Calculated properties

compound  space group  method  mean atomic volume [Å^3/atom]  measured
KNaS2  P63/mmc  r²SCAN+rVV10  26.1  -
Al1 B1 N1 P1  P3m1, no. 156  PBEsol  11.5  -
hcp Cd  -  PBE  22.7  volume = 21.59 Å³/atom (diffraction)
MgZnSn  F-43m  PBEsol  21.4  -
Hf1 Mg1 S3  Fddd, no. 70  r²SCAN  21.2  -
Al2 In1 N3  P3m1, no. 156  PBEsol  12.1  -
Li2 Pb1 Se2  P-3m1, no. 164  r²SCAN  22.9  -
Mg3TiCO3  P4/mmm  HSE06  9.6  -
In1 O8 Sb2 Y1  P2, no. 3  r²SCAN  12.5  -
In4 Mg3 Na1  P4/mmm, no. 123  r²SCAN  23.5  -
Pb3 Sc1 Se4  Pm-3m, no. 221  PET-OMAD-S (machine-learned potential)  26.4  -
Be1 F1 H1  P3_2, no. 145  r²SCAN+rVV10  9.3  -